Calculated properties

Compound	Space group	System	Functional	Remark	Result	expt.
Na₂PaMoO₆	#12	-	r²SCAN	-	hole effective mass along the b axis 4.6 m0; hole effective mass along c 6.7 m0	-
SrMgAsF	#129	-	r²SCAN	-	band gap pressure coefficient -3.0 meV/GPa; computed V(dE_g/dV) 0.16 eV; computed derivative of the smallest direct gap with respect to ln V 0.18 eV; K 52.0 GPa	-
CaLa₂In	#123	-	r²SCAN	-	principal component of the electric field gradient at the calcium site 0.84 ×10²¹ V/m²; Ca-site field-gradient asymmetry parameter 0.00; size of the Ca NMR quadrupolar coupling CQ 0.830 MHz; highest-frequency Ca NQR line 0.178 MHz; principal component of the electric field gradient at the lanthanum site 12.3 ×10²¹ V/m²; La-site field-gradient asymmetry parameter 0.19	-
ScZr₂Al	#63	-	r²SCAN	-	ρλ along the worst axis 24.3 ×10⁻¹⁶ Ω m²	-
Ba₄Zr₃PbO₁₂	#229	-	BEEF-vdW	-	V/N 15.5 Å³ per atom	-
BaScPt₂Zn	#119	-	r²SCAN	-	ε2 at 3 eV excluding the intraband (Drude) term 13; ε2 at 5 eV excluding the intraband (Drude) term 7.8	-
Li3GdSb2	P-3m1	-	r²SCAN	-	phonon contribution to the Helmholtz free energy (T = 50 K) 37 meV/atom; phonon contribution to the Helmholtz free energy (T = 100 K) 33 meV/atom; phonon contribution to the Helmholtz free energy (T = 200 K) 14 meV/atom; phonon contribution to the Helmholtz free energy (T = 298 K) -14 meV/atom; phonon contribution to the Helmholtz free energy (T = 600 K) -144 meV/atom; phonon contribution to the Helmholtz free energy (T = 1000 K) -373 meV/atom	-
Sr5CaSi2O10	P21	-	HSE06	-	computed energy gap 5.58 eV	-
TiSi contact to AlGaSb₂(110)	-	-	r²SCAN	-	interface energy E_int 0.98 J/m2	-
Pu₃HfO₇	#63	-	r²SCAN	-	dNN(Hf–O) 2.07 Å; dNN(Pu–O) 2.24 Å	-
La₂O₂Te	#139	oxygen-on-tellurium antisite, in the growth that favours it most	r²SCAN with HSE06 band edges	-	ΔEf(q = +2) with the Fermi energy at the VBM 0.64 eV; ΔEf(q = 0) with the Fermi energy at the VBM 1.82 eV; ΔEf(q = -1) with the Fermi energy at the VBM 4.30 eV; ΔEf(q = -2) with the Fermi energy at the VBM 7.23 eV	-
Ag₀.₄₆₇Cu₁.₅₃₃ZnSnS₄	#121	random solid solution	HSE06	-	computed band gap bowing parameter 0.43 eV	-
BaCaRuInO₆	#216	-	SCAN	not the ground state	net spin moment 0.30 μ_B/atom	-
LiNi2Pd9Te2	P4/mmm	double counting: fixed, bands: pbesol, kelvin: 600	PBEsol+DMFT at 600 K with a fixed double counting	-	DMFT magnetic-ion character of the band-edge states (lesser of the two edge values, 0 if there is no gap or a broad band defines it) 0.00 %	-
WCo5	P-62m	-	r²SCAN	-	magnitude of the W spin magnetic moment with spin-orbit coupling 0.36 Bohr magnetons; total spin moment (SOC included) 6.40 μB per formula unit	-
Sn₄SeS₃	#6	-	HSE06	-	computed energy gap 0.76 eV	SnS0.75Se0.25 (alloy, orthorhombic, Pnma): smallest direct gap = 1.2 eV (film, UV-Vis transmission)
Zr₃CP	#63	-	r²SCAN-L	-	near-Fermi-level density of states (DOS, window half-width ≈ 0.4 eV) 0.449 states/eV per atom	-
LaWMoSi₂C	#47	-	r²SCAN	-	dNN(W–C) 2.11 Å; dNN(Mo–C) 2.12 Å; distance between nearest silicon atoms 2.46 Å; dNN(La–C) 2.74 Å	-
Nb6SI9	P-1	-	r²SCAN+rVV10	-	electron effective mass 11.00 m0	-
CuAlSe₂	#84	-	r²SCAN+rVV10	-	VB1–VB2 splitting 0.18 eV	-
TlMnTiTe₃	#11	-	r²SCAN+rVV10	-	magnitude of the Mn spin magnetic moment with spin-orbit coupling 4.06 Bohr magnetons; magnitude of the Ti spin magnetic moment with spin-orbit coupling 0.84 Bohr magnetons	-
LaGaOS₂	#57	substitutional nitrogen on the oxygen site, in the growth that favours it most	r²SCAN with HSE06 band edges	further charges may be stable	ΔEf(q = 0) with the Fermi energy at the VBM 1.91 eV; ΔEf(q = -1) with the Fermi energy at the VBM 2.40 eV	-
Cu2GeTe3	Imm2	-	GGA-PBEsol	without LO-TO splitting	highest-frequency Γ mode without LO–TO splitting 217 cm^-1	-
P6₃/mmc AuSn(10-11) on top of Pm-3m TiTc(100)	-	-	r²SCAN+rVV10	-	W_sep 3.82 J/m2; shortest interatomic distance across the interface 2.69 Å; ΔΦ (AuSn relative to TiTc) 0.10 eV	-
HfV₂B₆	#191	-	SevenNet-l3i5 (machine-learned potential)	-	bulk modulus 277 GPa	-
Cr(SO₄)F	#15	at 600 K	r²SCAN+U	-	cubic anharmonic force as a percentage of the harmonic force at classical thermal displacements 19; four-phonon share of heat-carrying phonon scattering in per cent 32; 100 × κC/(κP + κC) 21	-
Zr₆RhSb₂	#157	substitutional indium on the antimony site, 1 in 6	HSE06	-	near-Fermi-level density of states (DOS, window half-width ≈ 0.4 eV) 0.647 states/eV per atom	-
La₂FeRhSi₂	#115	-	r²SCAN	-	formation energy from the elements -0.72 eV atom⁻¹	-
C40 VSi2	P6222	-	AM05	-	near-Fermi-level density of states (DOS, window half-width ≈ 0.4 eV) 0.467 states/eV per atom	-
rhombohedral AlF₃	-	missing aluminum atom	HSE06	further charges may be stable	free-to-bound emission linewidth at 300 K (electron capture in charge state -2) 1.07 eV	-
La₂Co₂Al	#15	-	r²SCAN	-	average Bader charge of La 1.12 e; average Bader charge of Co -1.19 e; average Bader charge of Al 0.14 e	-
Na₂CdGeO₄	#82	(100) surface plane, 7.7 Å film	HSE06	-	surface electron affinity 4.01 eV	-